Computed values

As measured, BaSi2 (P-3m1) has a volume of 25.20 Å³/atom (diffraction). We ran DFT (PBEsol) on barium silicide [I4_1/amd, no. 141] and found that its V/N is 24.6 A^3/atom.
We ran MACE-MPA-0 (machine-learned potential) on LaCeMn2Al6 [Fm-3m, no. 225] and found that its V/N is 19.2 A^3/atom.
We ran PET-OMAD-S (machine-learned potential) on YB [P2_1/m, no. 11] and found that its V/N is 17.7 A^3/atom.
We ran optB88-vdW on CoGe [Pnma] and found that its V/N is 13.5 A^3/atom.
When Ba2LaTaO6 [R-3, no. 148] is calculated with vdW-DF2, the V/N is 17.3 A^3/atom.
We ran DFT (PBEsol) on Sc4Ag4Al3Ga [Imm2, no. 44] and found that its V/N is 18.2 A^3/atom.
Measurements on V4As3 (C2/m) find a volume of 15.09 Å³/atom (diffraction). We ran r2SCAN meta-GGA on V4As3 [C2/m] and found that its V/N is 15.5 A^3/atom.
When Nb2CrFe [Fm-3m, no. 225] is calculated with r2SCAN meta-GGA, the V/N is 14.5 A^3/atom.
When SrH2 (Pnma) is measured, the volume is 14.93 Å³/atom (293 K, diffraction). We ran PBE+D3 on cotunnite-type strontium dihydride and found that its V/N is 14.3 A^3/atom.
We ran r2SCAN+U on K2LiNpBr6 [P2_1/c, no. 14] and found that its V/N is 32.5 A^3/atom.
When FePdPt2 [P4/mmm, no. 123] ([110] axis strained uniaxially by -0.75%) is calculated with DFT (PBEsol), the V/N is 14.2 A^3/atom.
When Ag3TeS4 [Pmn2_1, no. 31] is calculated with r2SCAN+rVV10, the V/N is 23.4 A^3/atom.
When Rb2Ce(BO3)2 [R-3m, no. 166] is calculated with r2SCAN meta-GGA, the V/N is 15.1 A^3/atom.
When CuNpCl5 [C2/c] is calculated with r2SCAN+rVV10, the V/N is 28.1 A^3/atom.
Experiment gives SnO2 (P42/mnm) a volume of 11.97 Å³/atom (diffraction). We ran r2SCAN meta-GGA on α-PbO2-type SnO2 [Pbcn] and found that its V/N is 11.9 A^3/atom.
We ran PET-MAD-S 1.6 (machine-learned potential) on SrPdAu4 [P-6m2, no. 187] and found that its V/N is 20.9 A^3/atom.
When γ2-Mn5Al8 [R3m, no. 160] is calculated with r2SCAN meta-GGA, the V/N is 14.5 A^3/atom.
Experiment gives Mg4Ta2O9 (P-3c1) a volume of 10.82 Å³/atom (diffraction). When corundum-type Mg4Ta2O9 is calculated with HSE06 hybrid DFT, the V/N is 10.8 A^3/atom.
We ran r2SCAN meta-GGA on Ba4EuPt3O12 [C2/m] and found that its V/N is 15.3 A^3/atom.
When LiTlGeF6 [P312, no. 149] is calculated with DFT (PBEsol), the V/N is 15.5 A^3/atom.
In the lab, UCr2Si2 (I4/mmm) shows a volume of 16.09 Å³/atom (diffraction). When UCr2Si2 [I4/mmm, no. 139] is calculated with r2SCAN meta-GGA, the V/N is 17.0 A^3/atom.
We ran r2SCAN meta-GGA on La6Ni2Al [Immm, no. 71] and found that its V/N is 29.0 A^3/atom.
We ran r2SCAN meta-GGA on Sc4GaC2As [P-6m2, no. 187] and found that its V/N is 16.8 A^3/atom.
We ran r2SCAN meta-GGA on Zr20Ge13 [P2/m] and found that its V/N is 19.7 A^3/atom.
When AgHg2InS4 [I-42m, no. 121] is calculated with r2SCAN+SOC, the V/N is 25.2 A^3/atom.
When Ca2Au2PSb [P3m1, no. 156] is calculated with r2SCAN meta-GGA, the V/N is 23.3 A^3/atom.
We ran PET-OMAD-S+D3(BJ) (machine-learned potential) on H3SBr [R3m, no. 160] and found that its V/N is 14.4 A^3/atom.
As measured, BaBr2 (Pnma) has a volume of 33.90 Å³/atom (diffraction). We ran rev-vdW-DF2 on cotunnite-type barium dibromide and found that its V/N is 33.6 A^3/atom.
We ran r2SCAN meta-GGA on HfMn6Ga6 [Imm2, no. 44] and found that its V/N is 15.0 A^3/atom.
When In2B2AsSb3 [Pmm2] is calculated with DFT (PBEsol), the V/N is 24.0 A^3/atom.
When TlBiMnBr6 [P-31c, no. 163] is calculated with r2SCAN+U+rVV10, the V/N is 34.5 A^3/atom.
Experimentally, LaCu2 (P6/mmm) has a volume of 20.76 Å³/atom (diffraction). We ran r2SCAN meta-GGA on LaCu2 [P6/mmm, no. 191] and found that its V/N is 20.6 A^3/atom.